crystal & symmetry & case & theory & remark & volume [Å3/atom] & expt. \\
\hline
YSn₂O₃Cl & No. 129 & - & r2SCAN+rVV10 & - & 17.3 & - \\
Al₅As₄Sb & No. 82 & +0.8% uniaxial strain along [001] & PBEsol & - & 24.1 & - \\
Ti₃MoC₄ & No. 166 & - & optB88-vdW & - & 10.2 & - \\
LiSr₂O₆I & No. 148 & - & PBEsol+D3(BJ) & - & 11.9 & - \\
C12H14N4O8P2 & P-1 & - & r2SCAN+rVV10 & - & 10.0 & - \\
CSe2 & Pnma & at 4 GPa & CHGNet 0.3.0+D3(BJ) (machine-learned potential) & doubtful: it relaxed to a cell whose proportions differ from the given one's by over 8% & 21.9 & - \\
C₉H₆FNO₃S & No. 2 & - & PBEsol+D3 & - & 9.9 & volume 11.53 Å³/atom (298 K, diffraction) \\
Zn₃SeC₃ & No. 187 & - & PBEsol & - & 12.7 & - \\